Within r2SCAN+rVV10, cubic RuAl (110) on cubic ZnGa<sub>2</sub>O<sub>4</sub> (110) (remark: this method failed a lab check: work of separation) is found to have a work of separation of 1.75 J/m².

Measurements on Ta2Zn3O8 (C2/c) find a band gap of 4.5 eV (powder, UV-Vis diffuse reflectance). Ta<sub>2</sub>Zn<sub>3</sub>O<sub>8</sub> (space group C2/c) was studied in HSE06, where its calculated widest gap near the Fermi level equals 5.419 eV and its calculated gap between filled and empty levels equals 5.419 eV.

AlMnBaF<sub>7</sub> (space group C2/c) was studied in r2SCAN+U, where its rms displacement along one axis at 0 K (Ba) equals 0.039 Å, its rms displacement along one axis at 0 K (Mn) equals 0.047 Å, its rms displacement along one axis at 0 K (Al) equals 0.046 Å and its rms displacement along one axis at 0 K (F) equals 0.065 Å.

CuZnPdO4 (space group Imma) (at 600 K) was studied in r2SCAN, where its lattice thermal conductivity (a) equals 11 W/(m K), its lattice thermal conductivity (b) equals 14 W/(m K) and its lattice thermal conductivity (c) equals 8.7 W/(m K).